Computed values

r2SCAN with HSE06's shift run on a-Si11Sb49Te40 (remark: a learned potential made the glass) finished: optical constant n at 1550 nm = 4.991
r2SCAN run on Ga4MgSr2Ge3 (space group P-4m2) finished: real part ε_1 of the complex permittivity for 633 nm light = 0.79, imaginary part of the dielectric function at 633 nm = 29
r2SCAN+U run on FeSrF4 (space group C2/c) finished: energy above the convex hull = 30 meV/atom, mass per unit volume = 4.22 g/cm3
r2SCAN run on Ir2MgCa2 (space group Immm), 193Ir nuclear gamma resonance (NGR) spectrum finished: Ir Mössbauer shift δ (w.r.t. Ir metal) = 1.70 mm/s
r2SCAN+rVV10 run on SnCa2P (space group Cmcm) finished: Ca–P nearest-neighbor distance = 2.76 Å, NN Sn–Sn separation = 3.24 Å
HSE06 run on V3NbC4 (space group Pm-3m) finished: B_0 = 335 GPa
PBEsol run on Ti3Mo2Pt (space group P4/mmm), at 6 GPa finished: lowest zone-center optical phonon frequency (negative if imaginary) = 71.47 1/cm
r2SCAN with spin–orbit coupling run on TaGaLi4O6 (space group C2) finished: spin splitting ΔE_VB = 17 meV, spin-orbit-induced spin splitting in the conduction band = 5 meV, conduction-band spin-splitting constant α = 0.16 eV Å
PBEsol run on TiBaSe3(11-20) surface (space group P3m1), film thickness 4.5 Å finished: surface electron affinity (EA) = 3.42 eV
r2SCAN with spin–orbit coupling run on chalcopyrite MgSiAs2 finished: undoped thermopower S at 900 K with relaxation time inversely proportional to the DOS = -632 uV/K
r2SCAN+rVV10 with HSE06 band edges run on La2O2Te (103) covered by CuSe2 (010) (remark: this method failed a lab check: a barrier's change between two metals on one substrate) finished: n-type barrier height = 2.58 eV, p-type barrier height = 0.0343 eV
r2SCAN+U run on SrBiMnFeO6 (space group R3) finished: ratio of bulk to shear moduli (K/G) = 1.86, speed of longitudinal sound waves = 6.10 km s⁻¹, transverse speed of sound = 3.41 km s⁻¹, Debye-averaged speed of sound = 3.80 km s⁻¹, θ_D = 498 K, lower limit of lattice thermal conductivity = 1.4 W/m·K
HSE06 run on Fe2Sr2O5 (space group Fmmm) finished: calculated E_g (direct) = 3.31 eV; vs expt.: Fe2Sr2O5 (Ima2): band gap = 2.0 eV (film, optical transmission edge)
r2SCAN run on WNiLa3O6S3 (space group P6_3/m) finished: net spin moment = 0.07 μB per atom
r2SCAN run on Pt5Co (space group C2/m) finished: PDOS(E_F) of cobalt 3d orbitals per eV per atom of Co = 1.19, PDOS(E_F) of platinum 5d orbitals per eV per atom of Pt = 0.90
r2SCAN+rVV10 run on BiSm3Rb4Se8 (space group R-3m) finished: ΔH_f = -1.75 eV per atom
HSE06 run on AlCrZr (space group Amm2) finished: calculated band gap E_g = 0.00 eV
r2SCAN run on Heusler SnTiCo2(110) surface (space group Fm-3m), top layer SnTiCo2, then SnTiCo2 finished: surface energy = 2.01 J m⁻²
r2SCAN run on KNbO8P2 (space group P2_1/c) finished: modulus of rigidity = 19.4 GPa, elastic modulus (E) = 48.6 GPa, Poisson's ratio = 0.25, mass per unit volume = 2.97 g/cm3, bulk modulus under hydrostatic loading = 30.6 GPa, Ranganathan–Ostoja-Starzewski anisotropy index = 2.0
PET-OMat-S (machine-learned potential) run on Cu2LiMg3 (space group P4/mmm) (remark: without LO-TO splitting) finished: highest-frequency Γ mode without LO–TO splitting = 329 1/cm
r2SCAN+U+rVV10 shifted to the HSE06 gap run on FeGe2F6 (space group C2/c) finished: n(589 nm) for E ⊥ bc = 1.79, refractive index along the b axis at 589 nm = 1.83, index of refraction for c-polarized light (589 nm) = 2.66
HSE06 run on LiNbO3-type ReLiO3 finished: largest sphere-integrated Re moment magnitude = 0.78 Bohr magnetons
r2SCAN+rVV10 run on PtSn (10-11) with a Ni5Ge3 (100) overlayer finished: W_sep = 2.78 J m⁻², shortest interatomic distance across the interface = 2.39 Å, Φ(Ni5Ge3) − Φ(PtSn) = -0.0782 eV
r2SCAN run on Ni3Nb (space group Pmmn) finished: max. phonon frequency = 279 1/cm, mean vibrational frequency = 194 1/cm, Debye temperature from the mean phonon frequency = 372 K, maximum phonon gap width Δω_max = 0 1/cm, energy of zero-point lattice vibrations = 36.1 meV/atom, specific isochoric heat capacity c_v at T = 298 K = 0.344 J g⁻¹ K⁻¹